Calculated properties

With DFT (r2SCAN), we obtain for bismuth magnesium ruthenium oxide (Bi2MgRuO6) (P21/c) (remark: One compound that might be among its lowest competing phases, Bi15Ru16O55 (from the Materials Project, space group Cm, with 172 atoms in its primitive cell), went uncalculated, so the energy above the hull may be too low) an E above hull of 24 meV per atom.

With DFT (r2SCAN), we obtain for potassium gadolinium beryllium sulfide (KGdBeS3) (Cmcm) a nearest-neighbour Be–S distance of 2.07 Å, a nearest-neighbour Gd–S distance of 2.74 Å and a nearest-neighbour K–S distance of 3.25 Å.

Calculations on RbLaO2 (R-3m) (at 300 K) with DFT (r2SCAN) yield a median speed of heat-carrying phonons along the lowest-κ direction of 1.5 km s⁻¹ and a median lifetime of heat-carrying phonons along the direction of lowest thermal conductivity of 9.3 ps.

With DFT (r2SCAN), we obtain for ScAsO4 (Cmcm) (temperature: 600 K) a median heat-carrier MFP of 13 nm, a κ-weighted median phonon speed of 3.2 km s⁻¹ and a κ-weighted median phonon relaxation time of 3.8 ps.

With DFT-PBEsol, we obtain for a (11-22)-oriented Mn5Si3-type Zr5Si3 surface (P63/mcm) an electron work function of 3.7 eV.

Calculations on the (110) facet of Ta5WRu4 intermetallic (P4/mmm) (film 9.0 angstroms in thickness) with hybrid DFT (HSE06) (remark: doubtful: it includes the strain energy of another functional's geometry) yield a specific surface energy of 2.4 J m-2.

With DFT (r2SCAN), we obtain for Ti6Fe5 (Immm) a cell volume per atom of 14 Å³ per atom.

With DFT (r2SCAN), we obtain for yttrium platinum aluminum germanide (Y3PtAl3Ge2) (P-62m) a density of states at the Fermi level with spin-orbit coupling of 0.44 per eV per atom.

Calculations on In4N3As (P3m1) with PET-OMat-S (machine-learned potential) yield a lowest optical-branch frequency at the BZ center (negative for an imaginary mode) of 37.85 1/cm.

Calculations on BaZn3(BO3)2F2 (P-3) with DFT (r2SCAN) yield a B/G of 1.99, a longitudinal elastic wave velocity (vl) of 5.55 km s⁻¹, a S-wave velocity VS of 3.04 km s⁻¹, a mean acoustic wave velocity of 3.39 km s⁻¹, a TD of 449 K and a minimum lattice thermal conductivity of 1.3 W/mK.

Calculations on CsZn2BO3Cl2 (R32) (-1.5% (0001) biaxial strain) with SevenNet-0 (machine-learned potential) yield an elastic strain energy of 2.789 meV per atom and a direction-averaged in-plane stress σip (positive for tension) of -1.236 GPa.

With DFT-PBEsol, we obtain for Ni3Pt5Si4 (C2) a polycrystalline shear wave velocity of 2.276 km s⁻¹ and an elastic Debye temperature θD of 315.7 K.

With r2SCAN+SOC, we obtain for CrMnPt2 (Pmmm) a m_orb(Cr) for M ∥ c of 0.056 μ_B and an orbital magnetic moment of chromium with spins along the a axis of 0.054 μ_B.

With PET-OMat-S (machine-learned potential), we obtain for HfRu2In intermetallic (P4/mmm) (remark: without LO-TO splitting) a highest Γ-point phonon frequency of 225 1/cm.

With HSE06+SOC, we obtain for p-type carriers in rosiaite-type CaSb2O6 (remark: The holes are so heavy that they may hop rather than move in bands, which the calculation assumes) a thermoelectric power (TEP) at 600 K with doping of 1e+18 per cubic centimetre of 861 μV/K, a thermoelectric power (TEP) at 600 K with doping of 1e+19 per cubic centimetre of 663 μV/K, a thermoelectric power (TEP) at 600 K with doping of 1e+20 per cubic centimetre of 465 μV/K and a thermoelectric power (TEP) at 600 K with doping of 1e+21 per cubic centimetre of 270 μV/K.

With PBE0, we obtain for Na2SO3 (P-3) a heat of formation of -1.7 eV atom⁻¹. Experimentally, it has a formation enthalpy of -1090 kJ/mol (trigonal, 298 K).